Calculated properties

We ran r2SCAN meta-GGA on Mn2Pt9Zn (space group P4/mmm) and found that its ωp is 4.92 eV, its √⟨v_F²⟩ is 4.21 ×10⁵ m/s, its product of electrical resistivity ρ and carrier mean free path λ is 9.54 ×10⁻¹⁶ Ω m², its plasma frequency along the direction where it is lowest is 4.39 eV, its maximum plasma frequency is 5.16 eV and its resistivity–mean free path product along the best axis is 8.80 ×10⁻¹⁶ Ω m². When triclinic AgSiF6 (space group #2) is calculated with r2SCAN meta-GGA, the net magnetization is 0.12 μ_B/atom. When rhombohedral La2SiCl2 (space group #166) is calculated with r²SCAN+rVV10, the electron effective mass in the ab plane is 0.30 m0 and the conduction-band effective mass along c is 2.2 m0. We ran HSE06+D3(BJ) on 1T-HfS2 (space group #164) and found that its calculated VBM–CBM gap is 1.84 eV. As measured, it has a band gap of 1.7 eV. We ran r²SCAN+U on orthorhombic strontium iron indium oxide (Sr2FeInO5) (space group #36) and found that its Pugh ratio (K/G) is 1.92, its longitudinal wave velocity is 5.66 km/s, its transverse wave speed cT is 3.14 km/s, its average sound velocity is 3.50 km/s, its θ_Debye is 435 K and its minimum lattice thermal conductivity κ_min is 1.2 W/m·K. When GaN covered by a-Y2O3 is calculated with r²SCAN with hybrid band edges (remark: a learned potential made the glass), the hole tunneling barrier is 0.878 eV. We ran r²SCAN+SOC on electrons in Sr2MgCrN4 (space group Pmmn) (remark: The undoped crystal's own electrons and holes change the coefficient by 10 μV/K or more up to 10¹⁸ per cm³ at 900 K, and the second set's often at heavier doping and lower temperature too. Those values hang on the gap, and on giving electrons and holes the same relaxation time. r2SCAN usually makes a gap too narrow. HSE06 gives these bands a gap of 1.97 eV) and found that its S (600 K, doping 1e+18 cm⁻³) is -657 μV K⁻¹, its S (600 K, doping 1e+19 cm⁻³) is -459 μV K⁻¹, its S (600 K, doping 1e+20 cm⁻³) is -263 μV K⁻¹ and its S (600 K, doping 1e+21 cm⁻³) is -85 μV K⁻¹. We ran r2SCAN meta-GGA on CsMgAgS2 (space group Cmme) (+3% biaxial strain in the (010) plane, other dimensions held) and found that its frequency of the lowest Γ-point optical mode (negative values denote imaginary frequencies) is 26.08 cm⁻¹. We ran r²SCAN+U shifted to the HSE06 gap on monoclinic sodium lithium molybdenum fluoride (NaLiMoF6) (space group #15) and found that its refractive index in the long-wavelength limit is 1.53, its optical dielectric constant is 2.33, its index of refraction at 589 nm is 1.54, its birefringence Δn at long wavelengths is 0.051, its double refraction for 589 nm light is 0.059 and its E_onset (direct absorption, α = 1/μm) is 5.47 eV. We ran r2SCAN meta-GGA on orthorhombic PbGaO(BO3) (space group #62) (evaluated at temperature T = 300 K) and found that its a-axis lattice thermal conductivity of a single 100 nm grain is 1.8 W/m·K, its b-axis lattice thermal conductivity of a single 100 nm grain is 3.2 W/m·K and its c-axis lattice thermal conductivity of a single 100 nm grain is 2.1 W/m·K. When a tetragonal SrH4N2(001) slab (space group #141) (10.9-Å-thick slab) is calculated with r2SCAN meta-GGA, the surface ionization energy is 4.03 eV. When rhombohedral nickel chromium aluminum oxide (Ni2CrAl3O8) (space group #166) is calculated with HSE06 hybrid DFT (remark: doubtful: it includes the strain energy of another functional's geometry), the enthalpy of formation is -2.55 eV per atom. We ran an optimally tuned hybrid with spin-orbit coupling on Ba3Sc2O6 (space group I4/mmm) and found that its calculated VBM–CBM gap is 4.13 eV. We ran HSE06+SOC on orthorhombic calcium platinum phosphide (CaPtP) (space group #26) and found that its ratio of c-axis electrical conductivity to relaxation time at 300 K without doping is 1.0 ×10¹⁸ per Ω m s, its ratio of c-axis electrical conductivity to relaxation time at 600 K without doping is 2.2 ×10¹⁸ per Ω m s and its ratio of c-axis electrical conductivity to relaxation time at 900 K without doping is 3.7 ×10¹⁸ per Ω m s. We ran r2SCAN meta-GGA on orthorhombic magnesium platinum silicide (Mg8Pt2Si) (space group #71) and found that its optical reflectivity R at 450 nm is 60 %, its optical reflectivity R at 550 nm is 56 %, its optical reflectivity R at 633 nm is 57 % and its optical reflectivity R at 650 nm is 58 %. When monoclinic yttrium lutetium niobium oxide (YLuNb2O8) (space group #8) is calculated with GGA-PBEsol, the polycrystalline shear modulus in the Voigt-Reuss-Hill approximation is 35.28 GPa, the E_Hill is 98.16 GPa, the Poisson's ratio (Voigt–Reuss–Hill average) is 0.391, the longitudinal sound speed in the polycrystalline material is 6.059 km/s and the aggregate shear-wave velocity VS is 2.562 km/s. We ran r²SCAN+rVV10 on a randomly mixed alloy of HgMgS (Hg content 36.4%) (space group #216) and found that its mixing enthalpy ΔH_mix is 4.9 meV atom⁻¹, its solid-solution interaction parameter W is 0.042 eV per shared site, its density ρ is 4.25 g/cm^3 and its relative excess volume V^E/V_Vegard is -0.3 %. When tetragonal scandium manganese iron boride (ScMnFeB2) (space group #119) is calculated with r2SCAN meta-GGA, the enthalpy of formation is -0.48 eV per atom. When holes in rock-salt BaS (space group Fm-3m) is calculated with r²SCAN+SOC, the S (600 K, doping 1e+18 cm⁻³) is 776 μV K⁻¹, the S (600 K, doping 1e+19 cm⁻³) is 578 μV K⁻¹, the S (600 K, doping 1e+20 cm⁻³) is 383 μV K⁻¹ and the S (600 K, doping 1e+21 cm⁻³) is 207 μV K⁻¹. We ran PBEsol+DMFT on Co3Rh (space group Pm-3m) (on the lattice of Ir3Rh) and found that its largest long-lived d-shell local moment in the paramagnetic state is 1.635 μB, its highest instantaneous on-site magnetic moment of the d electrons is 1.922 μB and its effective mass enhancement is 6.643. When a neutral vacancy on the Mo sublattice in rhombohedral Nb-Mo-Co compound NbMoCo4 (space group #166) (36-atom cell, μi = μi(pure element)) is calculated with HSE06 hybrid DFT (remark: doubtful: it includes the strain energy of another functional's geometry), the ΔEf is 3.26 eV. When monoclinic NiSiSe3 (space group #12) (evaluated at temperature T = 300 K) is calculated with r²SCAN+rVV10, the frequency at 50% cumulative lattice thermal conductivity for 100 nm grains is 73 cm⁻¹ and the frequency at 90% cumulative lattice thermal conductivity for 100 nm grains is 139 cm⁻¹. When monoclinic RbCuAl(PO4)2 (space group #14) is calculated with r2SCAN meta-GGA, the minimum P–O interatomic distance is 1.52 Å, the minimum Al–O interatomic distance is 1.79 Å, the minimum Cu–O interatomic distance is 1.91 Å and the minimum Rb–O interatomic distance is 2.97 Å. We ran r2SCAN meta-GGA on rhombohedral thallium cadmium neptunium oxide (TlCd2NpO6) (space group #146) and found that its average net Bader charge per Tl atom is 0.85 e, its average net Bader charge per Cd atom is 1.35 e, its average net Bader charge per Np atom is 2.88 e and its average net Bader charge per O atom is -1.07 e. We ran r²SCAN+rVV10 on trigonal Bi2Sn2Te2S3 (space group #164) and found that its EFG tensor eigenvalue Vzz for Te is 1.79 ×10²¹ V/m² and its ηQ(Te) is 0.00. When Cs2TiF6 (space group Fm-3m) is calculated with r2SCAN meta-GGA, the shear modulus G is 6.4 GPa, the tensile modulus is 17.0 GPa, the Poisson's ratio σ is 0.34, the density ρ is 3.85 g/cm^3, the bulk modulus B is 17.4 GPa and the universal anisotropy index A^U is 0.00. As measured, Cs2TiF6 (P-3m1) has a density of 4.1 g/cm³. When monoclinic francium gold copper selenide (FrAu2CuSe2) (space group #12) is calculated with GGA-PBEsol, the frequency of the lowest Γ-point optical mode (negative values denote imaginary frequencies) is 34.24 cm⁻¹, the relative permittivity εr (electronic contribution, averaged over directions) is 6.421 and the orientationally averaged refractive index in the long-wavelength limit is 2.534. We ran r²SCAN+rVV10 on triclinic rubidium iron sulfide (Rb4Fe2S5) (space group #2) and found that its elastic constant C11 is 22.9 GPa, its elastic constant C12 is 19.7 GPa, its elastic constant C13 is 12.7 GPa, its elastic constant C22 is 41.0 GPa, its elastic constant C23 is 20.4 GPa and its elastic constant C33 is 37.1 GPa. We ran HSE06+SOC on orthorhombic ordered CdTe0.75Se0.25 (space group #25) and found that its undoped conductivity σ divided by scattering time τ at 600 K is 3.8e-05 ×10¹⁸ per Ω m s and its undoped conductivity σ divided by scattering time τ at 900 K is 0.0031 ×10¹⁸ per Ω m s. We ran r2SCAN meta-GGA on orthorhombic Na2WO2F4 (space group #60) and found that its optical dielectric constant is 2.26, its ionic permittivity is 3.48, its optical index n is 1.50, its birefringence magnitude is 0.035, its sub-gap reflectivity R is 0.040 and its electronic contribution to the polarizability is 8.75 Å³ per formula unit. We ran r²SCAN+U on monoclinic lutetium manganese titanium oxide (Lu2MnTiO6) (space group #14) and found that its largest atom-resolved magnetic moment is 4.15 μB, its μ0M is 0.00 T and its lowest energy among non-FM spin configurations, referenced to FM is -2 meV per magnetic atom. We ran r²SCAN+U on trigonal rubidium actinium neptunium oxide (Rb3AcNp2O9) (space group #164) and found that its minimum Np–O interatomic distance is 2.01 Å, its minimum Ac–O interatomic distance is 2.46 Å and its minimum Rb–O interatomic distance is 3.08 Å.